Simulation summary

CaO
functional: revPBE+D3(BJ)
volume: 13.6 Å³/atom
experiment: volume = 13.97 Å³/atom (293 K, diffraction)

Cs3LuF6 (space group P21/c)
functional: DFT-r2SCAN
volume: 23.4 Å³/atom

K2MgI4 (space group I4/mmm)
functional: DFT-r2SCAN
volume: 42.1 Å³/atom

zinc-blende InSb (space group F-43m)
functional: DFT-r2SCAN
volume: 35.2 Å³/atom
experiment: volume = 34.12 Å³/atom (diffraction)

Mg5ZnAs4 (space group C2)
functional: r2SCAN+rVV10
volume: 21.6 Å³/atom

hexagonal Li3P (space group P63/mmc)
functional: DFT-r2SCAN
volume: 14.8 Å³/atom
experiment: volume = 14.63 Å³/atom (167 K, diffraction)

Pb2SnF6 (space group Pmc21)
functional: r2SCAN+rVV10
volume: 15.8 Å³/atom

NaNbB4 (space group P6/mmm)
functional: DFT-r2SCAN
volume: 10.3 Å³/atom